Computed values

## LaAg2BiS4 (P2/m)
DFT (r2SCAN) results
bulk/shear modulus ratio: 4.27
P-wave velocity VP: 3.64 km s⁻¹
vt: 1.54 km s⁻¹
mean sound velocity vm: 1.74 km s⁻¹
Debye temperature (ΘD): 182 K
minimum lattice thermal conductivity: 0.46 W/m-K

## zinc-blende BP (F-43m), -0.8% uniaxial strain along [001]
DFT (r2SCAN) results
remark: without LO-TO splitting
highest phonon wavenumber at q = 0 (without LO–TO splitting): 823 cm⁻¹
measured: unstrained BP (zinc blende, F-43m): highest zone-centre phonon 794 cm⁻¹ (300 K, Raman scattering)

## NaIBr (C2/m)
r2SCAN + SOC results
magnitude of the valence-band spin splitting: 0.00 meV
spin-splitting coefficient αVB: 0.00 eV Å
conduction-band spin splitting Δc: 0.00 meV
spin-splitting coefficient αCB: 0.00 eV Å

## lime (CaO)
PBE+D3 results
compressional wave velocity vp: 8.01 km s⁻¹
speed of sound (shear): 4.83 km s⁻¹
Debye temperature (ΘD): 665 K
measured: longitudinal speed of sound 7.945 km/s (lime, polycrystal, 298 K, 98% dense, ultrasonic interferometry), transverse speed of sound 4.92 km/s (298 K), Debye temperature 680 K

## YPSe4 (P-1), holes
r2SCAN + SOC results
Seebeck coefficient α for a doping density of 1e+18/cm³ at 600 K: 710 μV/K
Seebeck coefficient α for a doping density of 1e+19/cm³ at 600 K: 512 μV/K
Seebeck coefficient α for a doping density of 1e+20/cm³ at 600 K: 314 μV/K
Seebeck coefficient α for a doping density of 1e+21/cm³ at 600 K: 124 μV/K

## barium tetrafluoroborate (Ba(BF4)2) (C2/m), fluorine self-interstitial (F_i)
hybrid DFT (HSE06) results
(+/0) level relative to the valence band maximum: 1.70 eV
(+/0) level's depth below the conduction band minimum: 8.93 eV
(0/-) level relative to the valence band maximum: 3.04 eV
(0/-) level's depth below the conduction band minimum: 7.59 eV

## HgSc4Sb4S (R3m)
hybrid DFT (HSE06) results
atomic volume: 33.9 Å3/atom

## NiZn2Ga (P63/mmc)
DFT (r2SCAN) results
optical absorption per unit volume of a small spherical particle in water between 400 and 700 nm: 12 μm²/μm³
optical absorption per unit volume of a small spherical particle in water between 700 and 1350 nm: 6.5 μm²/μm³